First-principles data

HfRu2Si (No. 123) / PET-OMAD-S (machine-learned potential) / mean linear thermal expansion coefficient at 300 K 7.376 10⁻⁶/K / mean Grüneisen parameter at 300 K 1.961 / heat capacity at constant pressure at 300 K 92.88 J/(mol K) / entropy at 298.15 K 112.72 J/(mol K)
B2 AuY (No. 221) / GGA-PBEsol / mean linear thermal expansion coefficient at 300 K 13.65 10⁻⁶/K / mean Grüneisen parameter at 300 K 2.125 / heat capacity at constant pressure at 300 K 51.14 J/(mol K) / entropy at 298.15 K 101.42 J/(mol K)
W2SrBaO8 (No. 82) / r²SCAN / mean linear thermal expansion coefficient at 300 K 11.91 10⁻⁶/K / mean Grüneisen parameter at 300 K 1.193 / heat capacity at constant pressure at 300 K 233.6 J/(mol K) / entropy at 298.15 K 293.9 J/(mol K)
Cd3MgSe4 (No. 215) / GGA-PBEsol / mean linear thermal expansion coefficient at 300 K 3.751 10⁻⁶/K / mean Grüneisen parameter at 300 K 0.404 / heat capacity at constant pressure at 300 K 190.64 J/(mol K) / entropy at 298.15 K 324.72 J/(mol K)
InTe (Fm-3m) / PET-OMAD-S (machine-learned potential) / mean linear thermal expansion coefficient at 300 K 25.63 10⁻⁶/K / mean Grüneisen parameter at 300 K 2.475 / heat capacity at constant pressure at 300 K 52.04 J/(mol K) / entropy at 298.15 K 100.10 J/(mol K) [observed: InTe (I4/mcm): heat capacity = 50.68 J/(mol K) (298.15 K, adiabatic calorimetry), standard entropy = 105.7 J/(mol K) (298 K)]
SnCd2SiAs4 (No. 82) / r²SCAN / mean linear thermal expansion coefficient at 300 K 5.443 10⁻⁶/K / mean Grüneisen parameter at 300 K 0.678 / heat capacity at constant pressure at 300 K 186.80 J/(mol K) / entropy at 298.15 K 291.60 J/(mol K)
LaBiV2O8 (I-4m2) / GGA-PBEsol / mean linear thermal expansion coefficient at 300 K 5.967 10⁻⁶/K / thermal expansion coefficient across the c axis at 300 K 3.589 10⁻⁶/K / thermal expansion coefficient along the c axis at 300 K 10.72 10⁻⁶/K / mean Grüneisen parameter at 300 K 0.934 / heat capacity at constant pressure at 300 K 231.5 J/(mol K) / entropy at 298.15 K 274.1 J/(mol K)
Ag2PdSn (P4/mmm) / GGA-PBEsol / mean linear thermal expansion coefficient at 300 K 18.36 10⁻⁶/K / mean Grüneisen parameter at 300 K 2.887 / heat capacity at constant pressure at 300 K 103.16 J/(mol K) / entropy at 298.15 K 175.68 J/(mol K)
niobium arsenide (NbAs) (No. 109) / r²SCAN / mean linear thermal expansion coefficient at 300 K 6.353 10⁻⁶/K / mean Grüneisen parameter at 300 K 1.504 / heat capacity at constant pressure at 300 K 46.16 J/(mol K) / entropy at 298.15 K 54.78 J/(mol K) [observed: heat capacity = 46.08 J/(mol K) (Weyl semimetal phase, single crystal, 300 K, thermal relaxation calorimetry)]
rocksalt titanium nitride (TiN) / GGA-PBEsol / mean linear thermal expansion coefficient at 300 K 6.532 10⁻⁶/K / mean Grüneisen parameter at 300 K 1.791 / heat capacity at constant pressure at 300 K 37.18 J/(mol K) / entropy at 298.15 K 29.32 J/(mol K) [observed: linear thermal expansion coefficient = 9.35 10⁻⁶/K (δ, 293 to 1273 K), heat capacity = 36.2 J/(mol K), standard entropy = 7.24 cal/(mol K) (NaCl type, 298 K)]
rocksalt tin antimonide (SnSb) (No. 225) / r²SCAN / mean linear thermal expansion coefficient at 300 K 18.05 10⁻⁶/K / mean Grüneisen parameter at 300 K 2.215 / heat capacity at constant pressure at 300 K 51.44 J/(mol K) / entropy at 298.15 K 94.82 J/(mol K) [observed: SnSb (phase not stated): linear thermal expansion coefficient = 15.8 10⁻⁶/K (298 K)]
Cr3Si-type SnMo3 / r²SCAN / mean linear thermal expansion coefficient at 300 K 6.473 10⁻⁶/K / mean Grüneisen parameter at 300 K 1.888 / heat capacity at constant pressure at 300 K 95.88 J/(mol K) / entropy at 298.15 K 122.16 J/(mol K)
wurtzite germanium carbide (GeC) (No. 186) / PET-OMAD-S (machine-learned potential) / mean linear thermal expansion coefficient at 300 K 3.429 10⁻⁶/K / mean Grüneisen parameter at 300 K 0.790 / heat capacity at constant pressure at 300 K 33.14 J/(mol K) / entropy at 298.15 K 29.16 J/(mol K)
copper indium oxide (CuInO2) (No. 12) / GGA-PBEsol (remark: doubtful: it relaxed to a cell whose proportions differ from the given one's by over 8%) / mean linear thermal expansion coefficient at 300 K 3.367 10⁻⁶/K / mean Grüneisen parameter at 300 K 0.520 / heat capacity at constant pressure at 300 K 80.84 J/(mol K) / entropy at 298.15 K 97.76 J/(mol K)
orthorhombic iron tetraboride (FeB4) / GGA-PBEsol / mean linear thermal expansion coefficient at 300 K 5.594 10⁻⁶/K / mean Grüneisen parameter at 300 K 1.361 / heat capacity at constant pressure at 300 K 74.65 J/(mol K) / entropy at 298.15 K 48.355 J/(mol K)
PtTiSi (No. 216) / r²SCAN / mean linear thermal expansion coefficient at 300 K 6.271 10⁻⁶/K / mean Grüneisen parameter at 300 K 1.555 / heat capacity at constant pressure at 300 K 67.11 J/(mol K) / entropy at 298.15 K 77.85 J/(mol K)
BaSrMg4As4 (C2/m) / r²SCAN / mean linear thermal expansion coefficient at 300 K 12.49 10⁻⁶/K / mean Grüneisen parameter at 300 K 1.284 / heat capacity at constant pressure at 300 K 237.2 J/(mol K) / entropy at 298.15 K 330.5 J/(mol K)
calcium molybdate (CaMoO4) (No. 141) / GGA-PBEsol / mean linear thermal expansion coefficient at 300 K 7.933 10⁻⁶/K / mean Grüneisen parameter at 300 K 0.863 / heat capacity at constant pressure at 300 K 115.32 J/(mol K) / entropy at 298.15 K 136.08 J/(mol K) [observed: CaMoO4 (I41/a): Grüneisen parameter = 0.884 (293 K, Hill average from single-crystal elastic constants), heat capacity = 117.04 J/(mol K) (298 K), standard entropy = 122 J/(mol K) (298.15 K, low-temperature calorimetry); CaMoO4 (scheelite, I41/a): linear thermal expansion coefficient = 15.9 10⁻⁶/K (polycrystal, 298 to 1123 K, dilatometry)]
calcite LuBO3 (R-3c) / GGA-PBEsol / mean linear thermal expansion coefficient at 300 K 2.225 10⁻⁶/K / mean Grüneisen parameter at 300 K 0.407 / heat capacity at constant pressure at 300 K 82.55 J/(mol K) / entropy at 298.15 K 90.25 J/(mol K) [observed: linear thermal expansion coefficient = 1.5 10⁻⁶/K (calcite, along a)]
SiC3 (No. 157) / PET-OMAD-S (machine-learned potential) / mean linear thermal expansion coefficient at 300 K 1.921 10⁻⁶/K / mean Grüneisen parameter at 300 K 0.709 / heat capacity at constant pressure at 300 K 44.56 J/(mol K) / entropy at 298.15 K 24.532 J/(mol K)
B2 RuAl / PET-OMAD-S (machine-learned potential) / mean linear thermal expansion coefficient at 300 K 8.213 10⁻⁶/K / mean Grüneisen parameter at 300 K 1.800 / heat capacity at constant pressure at 300 K 44.98 J/(mol K) / entropy at 298.15 K 51.16 J/(mol K)
B2 CuSc / PET-OMAD-S (machine-learned potential) / mean linear thermal expansion coefficient at 300 K 14.21 10⁻⁶/K / mean Grüneisen parameter at 300 K 1.609 / heat capacity at constant pressure at 300 K 48.62 J/(mol K) / entropy at 298.15 K 73.22 J/(mol K)
Rh (Fm-3m) / GGA-PBEsol / mean linear thermal expansion coefficient at 300 K 7.665 10⁻⁶/K / mean Grüneisen parameter at 300 K 2.285 / heat capacity at constant pressure at 300 K 24.69 J/(mol K) / entropy at 298.15 K 30.84 J/(mol K) [observed: linear thermal expansion coefficient = 8.3 10⁻⁶/K (273 to 373 K), Grüneisen parameter = 2.2 (fcc), heat capacity = 5.98 cal/(mol K) (fcc, 298 K), standard entropy = 31.5 J/(mol K) (298 K)]
SnAl7Pt4 (No. 215) / PET-OMAD-S (machine-learned potential) / mean linear thermal expansion coefficient at 300 K 11.19 10⁻⁶/K / mean Grüneisen parameter at 300 K 1.941 / heat capacity at constant pressure at 300 K 280.4 J/(mol K) / entropy at 298.15 K 369.0 J/(mol K)
B2 CuPd (No. 221) / r²SCAN / mean linear thermal expansion coefficient at 300 K 12.97 10⁻⁶/K / mean Grüneisen parameter at 300 K 2.242 / heat capacity at constant pressure at 300 K 49.50 J/(mol K) / entropy at 298.15 K 70.82 J/(mol K)
calcium cyanamide (CaCN2) (No. 166) / GGA-PBEsol (remark: doubtful: it relaxed to a cell whose proportions differ from the given one's by over 8%) / mean linear thermal expansion coefficient at 300 K 9.309 10⁻⁶/K / mean Grüneisen parameter at 300 K 0.976 / heat capacity at constant pressure at 300 K 68.92 J/(mol K) / entropy at 298.15 K 70.96 J/(mol K) [observed: heat capacity = 83.24 J/(mol K) (298.15 K), standard entropy = 81.6 J/(mol K) (F5_1, 298 K)]
Ir2ZnTi (No. 123) / GGA-PBEsol / mean linear thermal expansion coefficient at 300 K 7.762 10⁻⁶/K / mean Grüneisen parameter at 300 K 2.081 / heat capacity at constant pressure at 300 K 95.32 J/(mol K) / entropy at 298.15 K 129.68 J/(mol K)
Zr3HfO8 (No. 121) / r²SCAN / mean linear thermal expansion coefficient at 300 K 12.21 10⁻⁶/K / mean Grüneisen parameter at 300 K 2.449 / heat capacity at constant pressure at 300 K 232.1 J/(mol K) / entropy at 298.15 K 230.3 J/(mol K)
GaAl3O6 (No. 8) / r²SCAN / mean linear thermal expansion coefficient at 300 K 4.330 10⁻⁶/K / mean Grüneisen parameter at 300 K 0.925 / heat capacity at constant pressure at 300 K 164.7 J/(mol K) / entropy at 298.15 K 127.3 J/(mol K)
RhSi2 (No. 225) / PET-OMAD-S (machine-learned potential) / mean linear thermal expansion coefficient at 300 K 7.220 10⁻⁶/K / mean Grüneisen parameter at 300 K 1.464 / heat capacity at constant pressure at 300 K 66.42 J/(mol K) / entropy at 298.15 K 74.07 J/(mol K)
SrBaSi4 (No. 20) / GGA-PBEsol / mean linear thermal expansion coefficient at 300 K 11.00 10⁻⁶/K / mean Grüneisen parameter at 300 K 1.261 / heat capacity at constant pressure at 300 K 138.06 J/(mol K) / entropy at 298.15 K 190.68 J/(mol K)
tetragonal SiS2 (I-42d) / GGA-PBEsol / mean linear thermal expansion coefficient at 300 K 10.02 10⁻⁶/K / mean Grüneisen parameter at 300 K 0.492 / heat capacity at constant pressure at 300 K 61.68 J/(mol K) / entropy at 298.15 K 71.52 J/(mol K) [observed: SiS2 (Ibam): heat capacity = 61.62 J/(mol K) (298.15 K, adiabatic calorimetry), standard entropy = 80 J/(mol K)]